Simulation summary

| Crystal | Space group | System | Method | Remark | Result | experimental value |
|---|---|---|---|---|---|---|
| ZnBeSi2N4 | I-4 | - | r2SCAN shifted to the HSE06 gap | - | direct absorption edge (α = 1 μm⁻¹) 5.56 eV; computed absorption onset energy minus bandgap 0.78 eV; direct absorption edge (α = 10 μm⁻¹) 6.05 eV; optical absorption coefficient for vertical transitions at a wavelength of 589 nm 0.00 per μm; theoretical maximum power conversion efficiency of a 0.5 μm thick solar cell from direct absorption 0.0 % | - |
| TiTcO4 | I41md | - | r2SCAN+U | - | maximum altermagnetic spin splitting 0.62 eV; average altermagnetic spin splitting 0.138 eV; stabilization energy of the best altermagnetic state over the best non-altermagnetic state 5.5 meV per magnetic atom | - |
| Ca2Co7 | R-3m | - | DFT-r2SCAN | - | DOS(EF) 0.50 per eV per atom | - |
| Ca6GaAl2 | Immm | - | DFT-r2SCAN | - | shear modulus 17.0 GPa; E 42.4 GPa; lateral contraction ratio ν 0.25; density ρ 2.15 g/cm3; hydrostatic bulk modulus 27.5 GPa; universal anisotropy 0.28 | - |
| Ag5BiO4 | P21/c | (10-1) surface, ending in half a plane of Ag over O, O, Ag2Bi, Ag2O4, Ag2Bi, O, O, 4 Ag and O | DFT-r2SCAN | - | surface energy σ 0.66 J m-2 | - |
| Ba2V2O7 | P-1 | V 2p3/2 core level | DFT-HSE06 | - | binding energy EB (E_VBM = 0) 513.83 eV | - |
| Y2ZnCrO6 | P-1 | - | r2SCAN+U | - | shear modulus 54.8 GPa; E 148 GPa; lateral contraction ratio ν 0.35; density ρ 5.81 g/cm3; hydrostatic bulk modulus 160 GPa; universal anisotropy 1.9 | - |
| C54-TiSi2(111) contact on Si(001) with Te_Si at the interface | - | 1.12·10¹⁴ at./cm² | DFT-r2SCAN | an idealized interface; this method failed its lab check | total energy with the impurity replacing Si in the interior of Si minus that with it at the main interface site 1.95 eV; energy at the substitutional site in the seventh Si atomic layer relative to the main interface site 1.85 eV; energy for Si-site substitution in the third atomic layer of Si with respect to the main interfacial site 0.45 eV; ΔE (substituting for Si in Si atomic layer 2, relative to the main interface site) 0.35 eV; relative energy E_rel on a lattice site in the 1st atomic plane of Si (main interface site taken as zero) 0.00 eV; energy change on moving the impurity from the main interface site to a substitutional Si site in the second atomic plane of C54-TiSi2 0.25 eV | - |
| ZrS2 | P6_3mc | +2.4% [0001] uniaxial strain | HSE06+D3 | - | a-axis length 3.660 angstrom; c-axis lattice parameter 12.42 angstrom; density ρ 3.579 g/cm3; mean NN distance 2.557 angstrom; shortest Zr nearest-neighbour distance 2.557 angstrom; maximum distance from Zr to its first-shell neighbors 2.557 angstrom | unstrained ZrS2 (hexagonal, P-3m1): density = 3.82 g/cm³ (298 K) |
| RbHoSnI6 | P312 | - | r2SCAN+rVV10 | - | mh* (ab plane) 4.8 m₀; mh* along c 3.7 m₀ | - |
| Y3IrAl3SnGe | P-6 | - | DFT-r2SCAN | - | main component Vzz of the EFG tensor at Sn -14.7 ×10²¹ V/m²; asymmetry parameter η of the Sn EFG tensor 0.00; main component Vzz of the EFG tensor at Ge -9.99 ×10²¹ V/m²; asymmetry parameter η of the Ge EFG tensor 0.00; Ge quadrupolar coupling magnitude 47.4 MHz; position of the highest-frequency peak in the germanium NQR spectrum 7.89 MHz | - |
| Sr2Ag2NiO2Se2(001) slab | I4/mmm | half a layer of Ag termination above Se | DFT-r2SCAN | - | energy of occupied surface states above the valence band maximum 0.11 eV; mean in-plane tensile surface stress 0.0 N/m | - |
| SrPdPtGe2 | I-4m2 | - | DFT-r2SCAN | - | spectral position of the reflectivity minimum 490 nm; reflectance at the dip 33 % | - |
| β-ZrNBr | - | O-on-Br substitution (O_Br) | r2SCAN+rVV10 with HSE06 band edges | - | (0/+1) defect level below the bottom of the conduction band 2.31 eV; (-1/0) defect level above the top of the valence band 0.12 eV; (-1/0) defect level below the bottom of the conduction band 2.25 eV | - |
| RbCuNb3Cl9 | P-1 | - | DFT-r2SCAN | - | cell volume per atom 23.3 A^3/atom | volume = 22.86 Å³/atom (diffraction) |
| P substituting for Si at the TiC(111)/4H-SiC(0001) interface | - | 3.05·10¹⁴ at./cm² | DFT-HSE06 | the reference site may not be converged; a lone dopant may differ; an idealized interface; the same calculation in r2SCAN failed its lab check on Si and Ge | E_seg (bulk 4H-SiC → interface) -1.71 eV | - |
| Ca3MoN3 | P6_3/m | - | DFT-r2SCAN | - | slope of ln(magnetic moment) vs. ln(volume) 2.93; hydrostatic bulk modulus 50.8 GPa | - |
| Rb2NaLuBr6 | Fm-3m | - | r2SCAN+rVV10 shifted to the HSE06 gap | - | zero-frequency electronic refractive index 1.75; ε∞ 3.06; refractive index at 589 nm 1.78; Abbe number Vd 32; direct absorption edge (α = 1 μm⁻¹) 5.68 eV; computed absorption onset energy minus bandgap 0.27 eV | - |
| Ga3Al2N2P3(010) slab | Cm | 5.3-Å-thick slab | HISS | - | surface ionization potential (IP) 6.09 eV | - |
| NaCu3TiS4 | P-43m | - | HSE06+BSE | - | Eb (lowest direct exciton) 0.556 eV; energy of the first bright exciton 2.744 eV | - |
| Sc4PN2 | Cmcm | - | DFT-r2SCAN | - | elastic modulus c11 287 GPa; elastic modulus c12 77.9 GPa; elastic modulus c13 74.0 GPa; elastic modulus c22 245 GPa; elastic modulus c23 97.7 GPa; elastic modulus c33 264 GPa | - |
| SrPdZn11 | C2/m | - | DFT-r2SCAN | - | reflectivity (450 nm) 68 %; reflectivity (550 nm) 68 %; reflectivity (633 nm) 72 %; reflectivity (650 nm) 73 % | - |
| YB | R-3m | - | PET-OMAD-S (machine-learned potential) | - | lowest optical phonon frequency at Γ (imaginary shown as negative) 137.5 cm^-1 | - |
| Sr3YFe2O9 | P-3m1 | - | r2SCAN+U | - | bulk modulus B0 133 GPa | - |